Calculated properties

When Zr4SiC2S (P-6m2) is calculated with DFT-r2SCAN, the imaginary dielectric function ε<sub>2</sub> (interband only) at 0.5 eV is 41, the imaginary dielectric function ε<sub>2</sub> (interband only) at 0.75 eV is 31, the imaginary dielectric function ε<sub>2</sub> (interband only) at 1 eV is 29, the imaginary dielectric function ε<sub>2</sub> (interband only) at 1.25 eV is 27, the imaginary dielectric function ε<sub>2</sub> (interband only) at 1.5 eV is 26 and the imaginary dielectric function ε<sub>2</sub> (interband only) at 2 eV is 15.
When orthorhombic ZnGaAlO<sub>4</sub> (Imma, orthorhombic) is calculated with DFT-r2SCAN, the mean atomic volume is 9.9 A^3/atom.
When rhombohedral Na<sub>3</sub>Tl<sub>3</sub>CoBr<sub>8</sub> (R-3m, rhombohedral) is calculated with r2SCAN+U+rVV10, the electric field gradient V<sub>zz</sub> at Na is 0.33 ×10²¹ V/m², the electric field gradient asymmetry η at the sodium nucleus is 0.36, the unsigned quadrupole coupling constant (QCC) of Na is 0.835 MHz, the position of the highest-frequency peak in the sodium NQR spectrum is 0.426 MHz, the electric field gradient V<sub>zz</sub> at Tl is -8.51 ×10²¹ V/m² and the electric field gradient asymmetry η at the thallium nucleus is 0.55.
We ran r2SCAN+SOC on tetragonal Ba<sub>5</sub>Sb<sub>3</sub>F (I4/mcm, tetragonal) (remark: The undoped crystal's own electrons and holes change the coefficient by 10 μV/K or more up to 10¹⁸ per cm³ at 900 K, and the second set's often at heavier doping and lower temperature too. Those values hang on the gap, and on giving electrons and holes the same relaxation time. r2SCAN usually makes a gap too narrow. HSE06 gives these bands a gap of 0.95 eV) and found that its undoped electrical conductivity over relaxation time at 600 K is 0.0025 ×10¹⁸ per Ω m s and its undoped electrical conductivity over relaxation time at 900 K is 0.057 ×10¹⁸ per Ω m s.
We ran HSE06+D3 on triclinic C<sub>20</sub>H<sub>16</sub>Br<sub>2</sub> (P-1, triclinic) ((001) biaxial strain, ε = +1.5%) and found that its mean atomic volume is 10.9 A^3/atom. Experiment gives unstrained C20H16Br2 (P-1) a volume of 10.60 Å³/atom (133 K, diffraction).
We ran r2SCAN+rVV10 on Au(111) on AlF3(01−12) (rhombohedral trifluoride structure) and found that its interfacial distance is 2.56 angstrom.
When orthorhombic SrMgSi (Pnma, orthorhombic) is calculated with r2SCAN+SOC (remark: The undoped crystal's own electrons and holes change the coefficient by 10 μV/K or more up to 10¹⁸ per cm³ at 300 K, up to 10¹⁹ at 600 K and up to 10²⁰ at 900 K, and the second set's often at heavier doping and lower temperature too. Those values, of which some even have their sign reversed, hang on the gap, and on giving electrons and holes the same relaxation time. r2SCAN usually makes a gap too narrow. HSE06 gives these bands a gap of 0.35 eV), the undoped electrical conductivity over relaxation time along the c axis at 300 K is 0.011 ×10¹⁸ per Ω m s, the undoped electrical conductivity over relaxation time along the c axis at 600 K is 0.34 ×10¹⁸ per Ω m s and the undoped electrical conductivity over relaxation time along the c axis at 900 K is 1.6 ×10¹⁸ per Ω m s.
We ran r2SCAN with HSE06 band edges on B<sub>N</sub> in orthorhombic Sr<sub>2</sub>BN<sub>2</sub>F (Pnma, orthorhombic) (4c site (0.32, 0.25, 0.73), most favorable growth conditions for this defect) and found that its E<sub>f</sub>(q = +2, E<sub>F</sub> = E<sub>VBM</sub>) is 1.76 eV, its E<sub>f</sub>(q = +1, E<sub>F</sub> = E<sub>VBM</sub>) is 2.34 eV, its E<sub>f</sub>(q = 0, E<sub>F</sub> = E<sub>VBM</sub>) is 2.98 eV, its E<sub>f</sub>(q = -1, E<sub>F</sub> = E<sub>VBM</sub>) is 5.21 eV and its E<sub>f</sub>(q = -2, E<sub>F</sub> = E<sub>VBM</sub>) is 8.34 eV.
We ran DFT-r2SCAN on Ta2Cr3Mn (R-3m) and found that its free-carrier plasma frequency is 2.61 eV, its square root of the mean-square Fermi velocity is 2.18 ×10⁵ m/s, its product of resistivity and mean free path is 17.7 ×10⁻¹⁶ Ω m², its smallest intraband plasma frequency is 1.91 eV, its max. plasma freq. is 2.90 eV and its resistivity–mean free path product along the best axis is 15.2 ×10⁻¹⁶ Ω m².
When Mo on W's site next to P on Se's site in 2H-WSe2 (P63/mmc) is calculated with DFT-HSE06, the M<sub>tot</sub> (q = 0) is 1 μ_B and the M<sub>tot</sub> (q = -1) is 0 μ_B.
We ran DFT-r2SCAN on trigonal La<sub>9</sub>Al<sub>3</sub>N<sub>2</sub> (P-3m1, trigonal) and found that its fractional change in magnetic moment per fractional change in volume is 2.30 and its bulk modulus is 48.4 GPa.
We ran DFT-r2SCAN on orthorhombic TmCuS<sub>2</sub> (Pnma, orthorhombic) and found that its electric field gradient V<sub>zz</sub> at Cu is -3.15 ×10²¹ V/m², its electric field gradient asymmetry η at the copper nucleus is 0.11, its unsigned quadrupole coupling constant (QCC) of Cu is 16.8 MHz and its position of the highest-frequency peak in the copper NQR spectrum is 8.41 MHz.
We ran DFT-r2SCAN on trigonal Rh<sub>2</sub>In<sub>3</sub> (P-3m1, trigonal) and found that its K<sub>0</sub> is 129 GPa.
We ran DFT-r2SCAN on LiPtTeO6 (P-31c) and found that its enthalpy of formation is -1.01 eV per atom.
We ran DFT-HSE06 on Sn<sub>In</sub> in tetragonal Ba<sub>3</sub>InSe<sub>4</sub>Br (I4/mcm, tetragonal) (remark: further charges may be stable) and found that its transition level ε(+1/−1) measured from the VBM is 2.27 eV and its transition level ε(+1/−1) measured down from the CBM is 0.88 eV.
We ran DFT-r2SCAN on tetragonal Ti<sub>2</sub>IrAu (P4/mmm, tetragonal) and found that its absorptive part ε<sub>2</sub> of the interband dielectric function averaged from 800 to 2500 nm is 40.
We ran DFT-HSE06 on trigonal HgHfS<sub>2</sub> (P3m1, trigonal) and found that its calculated VBM–CBM gap is 0.30 eV.
When Sr4ONH2 (R-3m) is calculated with r2SCAN+rVV10 (remark: the magnetic order is undecided), the largest atom-resolved magnetic moment is 0.08 μ_B, the spontaneous magnetization is 0.07 T and the absolute value of the spin polarization at E<sub>F</sub> is 75 %.
When triclinic CH<sub>3</sub>N<sub>3</sub>O<sub>2</sub>S (P-1, triclinic) (+2% axial strain in the [001] direction) is calculated with DD-r2SCANH, the calculated VBM–CBM gap is 8.27 eV.
We ran DFT-r2SCAN on the (10-14) facet of rhombohedral LiTbSe<sub>2</sub> (R-3m, rhombohedral) (LiTbSe<sub>2</sub>-terminated, with LiTbSe<sub>2</sub> beneath, from the bulk band edges) (remark: 4f levels left out) and found that its surface ionization potential is 5.23 eV.
When hexagonal CsSrHg<sub>4</sub> (P6/mmm, hexagonal) is calculated with PBEsol with the coupling to phonons, the Sommerfeld coefficient is 14.53 mJ/(mol K²).
We ran r2SCAN+rVV10 on Ca2InSbP (P21/m) and found that its average atomic basin volume of calcium from Bader analysis is 14.9 Å3, its average atomic basin volume of indium from Bader analysis is 24.5 Å3, its average atomic basin volume of antimony from Bader analysis is 39.2 Å3 and its average atomic basin volume of phosphorus from Bader analysis is 37.9 Å3.
When monoclinic SrMn<sub>3</sub>P<sub>2</sub> (C2/m, monoclinic) is calculated with DFT-r2SCAN, the average Sr Bader charge is 1.41 e, the average Mn Bader charge is 0.53 e and the average P Bader charge is -1.49 e.
We ran DFT-r2SCAN on orthorhombic Ba<sub>2</sub>PdAuIn<sub>4</sub> (Amm2, orthorhombic) and found that its K<sub>0</sub> is 45 GPa.